{"formula": "orthorhombic Ca5Ti2As6", "sg": "Pbam", "case": "gap: own, wavelength: 589, thickness: 500", "xc": "r2SCAN with independent particles and r2SCAN's gap, where absorption reaches 1 per μm", "photon energy at which absorption reaches 1 per μm [eV]": 1.25}
{"formula": "orthorhombic PbBr2", "sg": "Pnnm", "xc": "r2SCAN, averaged at 300 K", "mean hole mass [mₑ]": 1.03}
{"formula": "double perovskite NaBa2ReO6", "xc": "GGA-PBE", "net magnetic moment [μB/atom]": 0.00}
{"formula": "hexagonal Zr5Rh3H", "sg": "P6_3/mcm", "xc": "a learned potential, quasi-harmonic to first order, on a structure that the potential relaxed and DFT didn't", "mean linear thermal expansion at 300 K by a learned potential [10⁻⁶/K]": 10.9, "mean Grüneisen parameter at 300 K by a learned potential": 2.28, "thermal pressure coefficient at 300 K by a learned potential [MPa/K]": 5.08, "thermal expansion along a at 300 K by a learned potential [10⁻⁶/K]": 0.7, "thermal expansion along b at 300 K by a learned potential [10⁻⁶/K]": 0.7, "thermal expansion along c at 300 K by a learned potential [10⁻⁶/K]": 31.4}
{"formula": "rock salt TiC", "sg": "Fm-3m", "case": "at 9 GPa", "lab value": "TiC (Fm-3m) at ambient pressure: volume 10.13 Å³/atom (diffraction)", "xc": "MEAM (force field)", "volume [Å³/atom]": 10.4}
{"formula": "orthorhombic RbZr2F9", "sg": "Pnma", "xc": "r²SCAN", "static dielectric constant": 14.4}
{"formula": "tetragonal AlBAs2", "sg": "P-4m2", "case": "ε_biax = +1% in the (001) plane", "xc": "GGA-PBEsol", "volume [Å³/atom]": 18.2}
{"formula": "orthorhombic K3Pd2AuH7", "sg": "Pmmm", "case": "compare: mixture", "xc": "BEEF-vdW against the same mixture", "energy in BEEF-vdW above the mixture of its competing phases [meV per atom]": 64}
{"formula": "monoclinic HfZrTi2Ge4Si4", "sg": "C2", "xc": "GGA-PBEsol", "density of states within about 0.4 eV of the Fermi level [states/eV per atom]": 0.342, "energy of mixing from HfTiGe2Si2 and ZrTiGe2Si2 in the C2 structure [meV/atom]": -0.036}
{"formula": "orthorhombic TaMo3", "sg": "Cmmm", "xc": "DFT-LDA", "volume [Å³/atom]": 15.6}
{"formula": "InHfCl4F", "sg": "C2/m", "xc": "r2SCAN+rVV10", "formation energy [eV/atom]": -2.20}
{"formula": "Mg2Si", "sg": "Fm-3m", "lab value": "highest zone-centre phonon 267 cm⁻¹ (at 300 K)", "xc": "GGA-PBEsol", "remark": "without LO-TO splitting", "highest zone-center phonon frequency [cm-1]": 282}
{"formula": "monoclinic Hf2Ni2GeSi", "sg": "P2_1/m", "xc": "r²SCAN", "density [g/cm³]": 10.77, "energy above competing phases [meV/atom]": 16, "cohesive energy [eV/atom]": 5.94, "states at Fermi level [per eV per atom]": 0.14}
{"formula": "elpasolite Cs2NaLuF6", "xc": "HSE06, on the structure from r2SCAN, of the electrons alone, at long wavelengths", "refractive index in HSE06": 1.479, "birefringence in HSE06": 0.000}
{"formula": "monoclinic K4Ru2H7P4O18", "sg": "P2_1/c", "xc": "r2SCAN+rVV10", "formation energy [eV/atom]": -1.89}
{"formula": "B2NAs", "sg": "P-4m2", "case": "+2% biaxial strain in the (100) plane", "xc": "r²SCAN", "volume [Å³/atom]": 9.9}